DFT results

formula & space group & case & expt. & method & calculated energy band gap [eV] \\
\hline
2H-SiC & - & biaxial ε$_{∥}$ = -0.75%, (10$\bar{1}$0) plane & unstrained SiC (2H, P63mc): band gap = 3.3 eV & PBE+D3(BJ) & 2.2 \\
monoclinic NaOH & - & (010) slab, 11.8 Å slab & - & HSE06@PBE & 4.3 \\
Na2CaB2O5 & C2 & - & - & r²SCAN & 3.5 \\
cubic HfEuO$_{3}$ & - & - & - & r²SCAN & 0.8 \\
halite (NaCl) & - & - & band gap = 8.6 eV (298 K) & GW (G0W0 from PBE) & 8.1 \\
AcTlSe$_{2}$ & R$\bar{3}$m & - & - & r²SCAN & 2.3 \\
Ba$_{3}$ONBr & P3m1 & start: r²SCAN & - & GW (G0W0 from r2SCAN) & 2.2 \\
body-centered cubic K & - & (001) slab, 13.0 Å slab & bulk K (Im-3m): band gap = 0 eV (a metal, no gap) & PBEsol & 0.0 \\
RaBrF & P4/nmm & - & - & HSE06 & 6.0 \\
SnRa$_{3}$S$_{4}$ & Cmc2$_{1}$ & - & - & HSE06 & 2.7 \\
PbFCl-type SrFI & - & - & - & GLLB-SC & 7.2 \\
AlZn$_{4}$PS$_{4}$ & Imm2 & - & - & HSE06 & 3.2 \\
cubic BaF$_{2}$ & - & - & band gap = 11.0 eV (cubic fluorite) & LDA (VWN) & 6.6 \\
Ba2AgO2Cl & R-3m & - & - & r2SCAN+rVV10 & 3.0 \\
YTlSe$_{2}$ & I4/mcm & - & - & HSE06@PBE & 1.9 \\
Ag$_{4}$SiO$_{4}$ & P4$_{2}$/n & - & - & G0W0 with spin-orbit coupling & 2.0 \\
NiGa2 & P-3m1 & on the lattice of NiAl2 & - & RPBE & 0.0 \\
Al$_{2}$AsSb & P$\bar{4}$m2 & +1.2% uniaxial strain parallel to [001] & - & GW (G0W0 from PBE) & 1.3 \\
rock-salt NaH & - & - & - & PBE0@PBE & 5.5 \\
CuK$_{3}$O$_{2}$ & I4/mmm & - & - & HSE06 & 2.7 \\
RhCd$_{3}$RbO$_{5}$ & R3m & spin-unpolarized & - & r²SCAN & 0.2 \\
Be$_{3}$OsSc$_{3}$Si$_{2}$ & P$\bar{6}$2m & - & - & r²SCAN & 0.0 \\
PdCs$_{2}$Cl$_{4}$ & P4/mmm & - & - & HSE06 & 3.4 \\
LaKTe$_{2}$ & R$\bar{3}$m & - & - & PBE & 1.7 \\